Pb₂Mg₂SSe₃ (space group #99), at p = 6 GPa by M06-HF -> theoretical Eg^dir 5.827 eV
ordered GaP₀.₅As₀.₅ (space group #8), (010) plane strained biaxially by +3%, remaining dimensions unchanged by GW (G₀W₀@r2SCAN) -> theoretical Eg^dir 1.532 eV; vs measured: GaP0.5As0.5 (alloy, F-43m): smallest direct gap = 2.04 eV (polycrystal, 1e+17 carriers per cm³, 300 K, electroreflectance)
InGa₄PAs₄ (space group #160), at p = 3 GPa by hybrid DFT (HSE06) -> theoretical Eg^dir 1.139 eV
hexagonal BaBr2 (space group P-62m) by hybrid DFT (HSE06) -> theoretical Eg^dir 4.995 eV
Be₂Zn₄Se₄STe (space group #1) by DD-r2SCANH -> theoretical Eg^dir 3.199 eV
B₃N₂As (space group #119) by HSE12s -> theoretical Eg^dir 1.974 eV
AlSb (space group P42/mnm) by AM05 -> theoretical Eg^dir 1.118 eV; vs measured: AlSb (F-43m): smallest direct gap = 2.22 eV (single crystal, 300 K, p-type, electroreflectance)
ScBiO4 (space group P2/c) by DFT (LDA) -> theoretical Eg^dir 1.134 eV
BaAl₂SnO₆ (space group #148) by DD-r2SCANH -> theoretical Eg^dir 7.198 eV
K2Li2SrP2 (space group R-3m) by revPBE0 -> theoretical Eg^dir 0.171 eV
Mg₄ZnS₃Se₂ (space group #160), (0001) in-plane biaxial strain of -1% by hybrid DFT (HSE06) -> theoretical Eg^dir 3.275 eV
Ge₂N₂O (space group #44), (001) in-plane biaxial strain of +0.8% by SCAN0 -> theoretical Eg^dir 5.359 eV
ordered Mg₀.₂₅Cd₀.₇₅S (space group #156), +1.5% uniaxial strain parallel to [0001] by hybrid DFT (HSE06) -> theoretical Eg^dir 2.465 eV, E_strain 1.185 meV atom⁻¹, applied uniaxial stress (σ > 0 for tension) 1.037 GPa
lead metatantalate (PbTa₂O₆) (space group #12) by evGW0@r2SCAN -> theoretical Eg^dir 5.508 eV
KHBr₂ (space group #140) by evGW0@r2SCAN -> theoretical Eg^dir 7.288 eV
ordered ZnS₀.₆Te₀.₄ (space group #5), +3% axial strain along [010] at fixed cross-section by DSH -> theoretical Eg^dir 2.702 eV
PbHgTeSe (space group #8) by PBEsol+U -> theoretical Eg^dir 0.996 eV
cristobalite-type PNO (space group #24) by RS-DDH -> theoretical Eg^dir 8.665 eV
Ga₂AlN₃ (space group #44), (001) in-plane biaxial strain of +1% by hybrid DFT (HSE06) -> theoretical Eg^dir 3.730 eV; vs measured: Ga2AlN3 (alloy, P63mc): band gap = 4.09 eV (film, photoluminescence peak)
boron(III) bromide (BBr₃) (space group #176), at p = 1 GPa by HSE06+D3 -> theoretical Eg^dir 5.248 eV
ordered Si₀.₅Sn₀.₅ (space group #186) by PBE0@PBE -> theoretical Eg^dir 1.361 eV
CdAc₂O₄ (space group #139) by DD-RSH-CAM -> theoretical Eg^dir 5.236 eV
MgWSe₄ (space group #15) by hybrid DFT (HSE06) -> theoretical Eg^dir 0.729 eV
matlockite PbFCl by RS-DDH -> theoretical Eg^dir 5.181 eV; vs measured: band gap = 5.2 eV (single crystal, reflection spectroscopy)
LiAuBr2 (space group R-3m) by QSGW -> theoretical Eg^dir 6.077 eV
diarsenic triselenide (As₂Se₃) (space group #164) by r2SCAN+D3(BJ) -> theoretical Eg^dir 0.684 eV; vs measured: As2Se3 (phase not stated): smallest direct gap = 2.2 eV (single crystal, optical absorption and photoconduction)
Ga2Al2N3As (space group Cmm2), on the lattice of Ga2Al2N3P by LAK (remark: doubtful: the gap is so narrow that the bands may be crossed or inverted) -> theoretical Eg^dir 0.179 eV
PdSe₂F₂ (space group #2) by M06-HF -> theoretical Eg^dir 5.538 eV
bct elemental silicon (space group #139) by EV93 -> theoretical Eg^dir 0.714 eV; vs measured: Si (diamond, Fd-3m): smallest direct gap = 3.4 eV (approximate)
CsBaCl₃ (space group #127) by DD-PBE0 -> theoretical Eg^dir 8.276 eV
Bi₆S₂Te₇ (space group #12), (100) in-plane biaxial strain of -4.5% by PBEsol+D3 -> theoretical Eg^dir 0.629 eV
NaGaS2 (space group I-42d), on the lattice of AgGaS2 by r2SCAN0+SOC -> theoretical Eg^dir 5.314 eV